Calculated properties

According to r²SCAN, Ir2NiLa4 (C2/m, monoclinic) has an average Bader charge of La of 1.17 e, an average Bader charge of Ni of -0.85 e and an average Bader charge of Ir of -1.91 e.
According to r²SCAN, W2Gd2O9 (P2_1/c, monoclinic) (at T = 600 K) has a lattice thermal conductivity along the a axis within a single 100 nm grain of 1.9 W/(m·K), a grain-interior phonon thermal conductivity parallel to b at 100 nm grain size of 1.2 W/(m·K) and an intragrain lattice thermal conductivity along c for a grain size of 100 nm of 1.8 W/(m·K).
According to r²SCAN, SnZn2GeAs4 (I-4, tetragonal) has a shear modulus μ of 39 GPa and a Young's modulus of elasticity of 98 GPa.
According to r²SCAN, ErAgSn (P-62m) has a dip position in the reflection spectrum of 620 nm and a reflectivity at the dip of 48 %.
According to r2SCAN+rVV10, C11H9NO4 (P21) has an E above hull of 194 meV per atom, an E_coh of 5.23 eV per atom and a crystal density of 1.56 g/cm3.
According to HSE06 with spin–orbit coupling, free carriers (electrons) in 2H-AlAgO2 has a thermoelectric power (TEP) at 300 K with doping of 1e+18 per cubic centimetre of -438 μV/K, a thermoelectric power (TEP) at 300 K with doping of 1e+19 per cubic centimetre of -245 μV/K and a thermoelectric power (TEP) at 300 K with doping of 1e+20 per cubic centimetre of -90 μV/K.
According to HISS, ZnAgAu2 (P4/mmm, tetragonal) (under 8 GPa) (remark: without LO-TO splitting) has a top zone-centre optical mode of 193 cm⁻¹.
According to r2SCAN with HSE06 band edges, N on the Se site in Cu2SrGeSe4 (Ama2, orthorhombic) (Wyckoff position 4b at (0.25, 0.05, 0.25), most favourable chemical potential limit for the defect) (remark: further charges may be stable) has a defect formation energy at the valence band maximum (q = 0) of 3.13 eV and a defect formation energy at the valence band maximum (q = -1) of 3.46 eV.
According to HSE, Ba5O13P3 (P6_3/m, hexagonal) has a calculated bandgap energy of 3.10 eV.
According to r²SCAN, Y2CuB2 (Cmmm) has an incompressibility of 99 GPa.
At the r²SCAN level, GaRh2Y (R-3m, rhombohedral) shows a number of electrons in occupied 4d states per Y atom of 1.9, an occupied Y 4d band center relative to the Fermi level of -2.37 eV, a number of electrons in occupied 4d states per Rh atom of 8.4, an occupied Rh 4d band center relative to the Fermi level of -2.41 eV, a number of electrons in occupied 4s states per Ga atom of 1.1 and an occupied Ga 4s band center relative to the Fermi level of -7.09 eV.
At the r²SCAN level, C10H15ClN4O2S (P-1, triclinic) shows a bandgap (r2SCAN, SOC not included) of 1.97 eV.
According to r2SCAN+rVV10 with HSE06 band edges, a film of cubic Nb3Pt (100) on rock-salt KF (100) (remark: this method failed a lab check: a barrier's change between two metals on one substrate) has a φBn of 1.90 eV and a φBp of 6.50 eV.
At the r²SCAN level, the (102) surface of Sc3TaRu4 (I4/mmm) shows a work function Φ of 3.52 eV.
According to r2SCAN+rVV10, CuCsBr3 (C222_1, orthorhombic) has a stiffness matrix element C11 of 33.1 GPa, a stiffness matrix element C12 of 11.1 GPa, a stiffness matrix element C13 of 7.6 GPa, a stiffness matrix element C22 of 37.5 GPa, a stiffness matrix element C23 of 8.9 GPa and a stiffness matrix element C33 of 36.3 GPa.
At the r2SCAN with HSE06 band edges level, an O interstitial in Hf2MgO5 (Cmcm, orthorhombic) (in the growth environment that most promotes this defect) shows a defect formation energy at the valence band maximum (q = +2) of 0.44 eV, a defect formation energy at the valence band maximum (q = +1) of 0.94 eV, a defect formation energy at the valence band maximum (q = 0) of 1.70 eV, a defect formation energy at the valence band maximum (q = -1) of 4.79 eV and a defect formation energy at the valence band maximum (q = -2) of 8.46 eV.
At the HSE06 with spin–orbit coupling level, free holes in Sc2TeSe2 (Immm, orthorhombic) shows a thermoelectric power (TEP) at 600 K with doping of 1e+18 per cubic centimetre of 439 μV/K, a thermoelectric power (TEP) at 600 K with doping of 1e+19 per cubic centimetre of 250 μV/K, a thermoelectric power (TEP) at 600 K with doping of 1e+20 per cubic centimetre of 120 μV/K and a thermoelectric power (TEP) at 600 K with doping of 1e+21 per cubic centimetre of 69 μV/K.
At the r2SCAN+rVV10 with HSE06 band edges level, Ir (111) deposited on NaCl (110) shows a φBn of 3.11 eV.
At the MACE-MPA-0 (machine-learned potential) level, CuMn2Y (R3m, rhombohedral) shows an elastic constant C44 of 39.24 GPa, a VRH Poisson's ratio of 0.289, a longitudinal wave velocity of the polycrystalline aggregate of 4.708 km s⁻¹, an isotropic aggregate VS of 2.564 km s⁻¹ and a Debye temperature ΘD from the average sound velocity of 326.7 K.
According to r²SCAN, AlZnTi3 (Cmcm, orthorhombic) has a ρλ figure of merit along the worst transport axis of 70.0 ×10⁻¹⁶ Ω m².
According to PBEsol on HSE06 bands with spin–orbit coupling, MgO (Fm-3m) has an electron mobility (directional average, 300 K) of 321.1 cm2/V·s, an electron mobility along the stress direction at 300 K of 321.1 cm2/V·s and an average μe perpendicular to the stress direction at T = 300 K of 321.1 cm2/V·s. When it is measured, the electron mobility is 10 cm²/(V s).
According to r²SCAN, LaMgRh2Ga2 (P-3m1) has a shear modulus μ of 44.8 GPa, a Young's modulus of elasticity of 117 GPa, a Poisson's ratio (μ) of 0.31, a crystal density of 7.39 g/cm3, a modulus of hydrostatic compression of 99.4 GPa and a universal anisotropy of 1.1.
At the r2SCAN+rVV10 level, Ba3P2 (P-3m1, trigonal) shows an average Bader charge of Ba of 1.27 e and an average Bader charge of P of -1.91 e.
At the r²SCAN level, a chemically disordered alloy of TixLu1−xB2 (x = 0.75) (P6/mmm, hexagonal) shows a ΔHf of -0.99 eV per atom.
According to r²SCAN, the (100) surface of NiGaGe (F-43m) (ending in GaGe over Ni) has a work function Φ of 4.58 eV.
According to r²SCAN, HfZr3Si4 (Pm) has an average volume per atom of 17.5 Å3/atom.
At the r²SCAN level, PbYb2 (P6_3/mmc, hexagonal) shows an average volume per atom of 29.1 Å3/atom. In experiments on PbYb2 (Pnma), the volume is 31.09 Å³/atom (diffraction).
According to r2SCAN+rVV10, P63/mmc Zr(0001) on R-3m SrSn2As2(0001) has a work of separation per unit area of 1.54 J m⁻², a shortest interfacial contact distance of 2.73 Å and a contact potential Vc of 0.609 eV.
According to r²SCAN, Bi3Pt2 (P6_3/mmc, hexagonal) has a ΔHf of -0.20 eV per atom.
At the r2SCAN with spin–orbit coupling level, free carriers (electrons) in Al7YN8 (Cm, monoclinic) shows a thermoelectric power (TEP) at 300 K with doping of 1e+18 per cubic centimetre of -338 μV/K, a thermoelectric power (TEP) at 300 K with doping of 1e+19 per cubic centimetre of -156 μV/K and a thermoelectric power (TEP) at 300 K with doping of 1e+20 per cubic centimetre of -43 μV/K.
At the PBEsol+DMFT at 600 K with a fixed double counting, paramagnetic level, CoFeSi (C2/m, monoclinic) (double counting: fixed, bands: pbesol, kelvin: 600) shows a DMFT spectral gap in the paramagnetic state of 0.0 eV, a largest long-lived local moment along one axis in paramagnetic DMFT of 2.37 μ_B and a max. local √⟨m_z²⟩ (DMFT) of 2.61 μ_B.
According to r2SCAN+rVV10 with HSE06 band edges, the cubic CaS (100)/cubic AgBr (100) heterojunction has a valence band offset Ev(CaS) − Ev(AgBr) of -0.445 eV and a conduction band offset Ec(CaS) − Ec(AgBr) of 1.01 eV.